Measured properties

formula, source, cell volume V [Å³]
"Rb2LiVO4 (Cmc21, Z = 4)", experimental, 545.7
"C20H19ClN2O (P1, Z = 1, 296 K, diffraction)", experimental, 431.5
"Pb10(PO4)6Br2 (apatite, P63/m, 42 atoms per cell)", experimental, 645.2
"MgAl2O4 (spinel, Fd-3m, 56 atoms per cell, single crystal, 298 K, synthetic, flux grown)", experimental, 527.6
"C7S2F4 (P21/c, 52 atoms per cell, 293 K, diffraction)", experimental, 729.8
"La6UO12 (R-3, hexagonal axes, Z = 3, diffraction)", experimental, 947.3
"Ge3Os2 (Pbcn, 40 atoms per cell, diffraction)", experimental, 598.5
"Ca3GeN (Pm-3m, 5 atoms per cell, powder X-ray diffraction)", experimental, 107.7
"Na2CrO4 (Cmcm, 28 atoms per cell, diffraction)", experimental, 387.5
"Gd2AlGe3 (Pnma, Z = 4, polycrystal, X-ray powder diffraction)", experimental, 512.5
"NaSm3GeS7 (hexagonal, P63, Z = 2, single crystal, 100 K)", experimental, 496.1
"LiMgSnPd (F-43m, 16 atoms per cell, diffraction)", experimental, 264.6
"USn3 (Cu3Au type, Pm-3m, Z = 1, 298 K, X-ray diffraction)", experimental, 99
"ZrS2 (hexagonal, P-3m1, 3 atoms per cell)", experimental, 69.01
"ZrAlPd2 (Fm-3m, 16 atoms per cell, polycrystal, powder XRD)", experimental, 262.9
"Ca3Al2Si3O12 (Ia-3d, 160 atoms per cell, 205 K, diffraction)", experimental, 1661
"Cu3AsS4 (luzonite, I-42m, Z = 2, synthetic)", experimental, 292.9
"Rb3CuO2 (P21/c, Z = 4, diffraction)", experimental, 570.9
"RbAgO (I4/mmm, Z = 8, diffraction)", experimental, 569.8
"Ta9Pb12O20F29 (I4/m, 140 atoms per cell, diffraction)", experimental, 2055
"CuH4C3BrN3 (P-1, 24 atoms per cell, 203 K, diffraction)", experimental, 292.9
"DyH9C4N2O8 (Pca21, 96 atoms per cell, 290 K, diffraction)", experimental, 918.8
"In2Cu3P4O16 (P21/c, 50 atoms per cell, diffraction)", experimental, 588
"SnH9C6N2Cl3O5 (P-1, 52 atoms per cell, 120 K, diffraction)", experimental, 669.1